Simulation summary

1. V6CuNi [Pm-3]: MACE-MPA-0 (machine-learned potential) lowest optical phonon at the zone centre (negative if imaginary) 85.26 cm⁻¹
2. ZnBe2O3 [Cmc21], (110) surface: r2SCAN surface energy 1.1 J/m²
3. tetragonal LuRu₂Si₂ [#139]: PBE formation energy -0.8 eV per atom
4. tetragonal SrBiO₂Cl [#107]: HSE06 theoretical band gap 3.1 eV [measured: SrBiO2Cl (Cmcm): band gap 3.5 eV (powder)]
5. Hf2CB [R-3m]: r2SCAN density of states within about 0.2 eV of the Fermi level 0.362 states/eV per atom, mean Fermi velocity 6.327 10⁵ m/s, Drude plasma energy (mean over directions) 5.841 eV, Drude plasma energy (in the basal plane) 6.388 eV, Drude plasma energy (along c) 4.557 eV, resistivity times mean free path, ρλ (mean over directions) 10.46 10⁻¹⁶ Ω m²
6. La3BiN [Pm-3m]: anisotropic Eliashberg theory in PBEsol superconducting temperature by anisotropic Eliashberg theory 4.5 K
7. BaSrHfSnO6 [F-43m], 1 + 1 superlattice: PBE mean electron effective mass 0.35 electron masses
8. MgNi2Sn [Fm-3m]: WC theoretical band gap 0.0 eV
9. tetragonal TbTl₈ [#139]: r2SCAN (remark: 4f moments left out) net magnetic moment 0.0 μB per atom
10. AcCuCl4 [P4/nbm]: r2SCAN+rVV10 density 4.79 g/cm³, energy above competing phases 65 meV/atom, cohesive energy 4.32 eV/atom
11. B2 HoHg: r2SCAN density 12.26 g/cm³, states at Fermi level 0.65 per eV per atom
12. fluorite-type AuGa₂: PBE+D3(BJ) formation energy -0.2 eV per atom